Computed values

| Compound | Space group | Case | Theory | Result | experiment |
|---|---|---|---|---|---|
| GaInS$_{3}$ | R3m | - | G0W0 with spin-orbit coupling | calculated energy band gap 2.3 eV | GaInS3 (P61): band gap 2.73 eV (imaging spectroscopic ellipsometry) |
| SnTe$_{3}$Th | Pnma | - | r2SCAN+rVV10 | volume 34 Å^3/atom | - |
| L21 MnRh$_{2}$Sn | - | - | PBEsol | frequency of the lowest Γ-point optical mode (negative values denote imaginary frequencies) 160.5 cm-1 | - |
| HfSc3N4 | Pm-3m | - | PET-OMAD-S (machine-learned potential) | bulk modulus B$_{0}$ 206 GPa | - |
| Cd$_{4}$S$_{3}$Se | Cm | -3% equibiaxial strain in (001) | PET-OMAD-S (machine-learned potential) | energy difference ΔE with respect to the unstrained lattice 10.21 meV/atom; average in-plane normal stress (+ tensile, − compressive) -2.166 GPa | - |
| Fe3Ge | Pm-3n | - | PBE | mass per unit volume 8.11 g/cm^3; formation energy with respect to competing phases 16 meV/atom; E$_{coh}$ 4.70 eV per atom; total DOS at the Fermi energy 0.62 per eV per atom | - |
| B1 SSr | - | applied [001]–[110] shear of +1.5% | PBE+D3 | calculated direct band gap 2.899 eV | unstrained SSr (NaCl structure, Fm-3m): smallest direct gap 4.83 eV (2 K, at X) |
| Ag2Sn | R-3m | - | PBEsol | density of states within about 0.2 eV of the Fermi energy 0.289 states/eV per atom; intraband plasma frequency ω$_{p}$ (isotropic average) 7.960 eV; in-plane Drude plasma frequency 8.360 eV; ħω_p,c 7.093 eV; ρ × λ (directional average) 9.800 10⁻¹⁶ Ω m²; bulk resistivity × MFP, basal plane 8.913 10⁻¹⁶ Ω m² | - |
| CsS$_{6}$Ta$_{3}$ | P$\bar{6}$2m | - | r2SCAN+rVV10 | mass per unit volume 5.64 g/cm^3; formation energy with respect to competing phases -51 meV/atom; E$_{coh}$ 5.82 eV per atom; total DOS at the Fermi energy 0.43 per eV per atom | - |
| AlCuNi | P3m1 | - | LDA | density of states within about 0.2 eV of the Fermi energy 0.516 states/eV per atom; average electron speed at the Fermi level 5.127 10⁵ m/s | - |
| I$_{6}$TeTl$_{2}$ | P2$_{1}$/c | - | r2SCAN | bulk modulus B$_{0}$ 12 GPa | - |
| TiRhCuAl | P4mm | - | PBEsol | mass per unit volume 7.343 g/cm^3; mean nearest-neighbour distance 2.574 Å; lattice constant a 2.911 Å; lattice constant c 6.441 Å; mean Cu-site bond distance (CN = 8) 2.617 Å | - |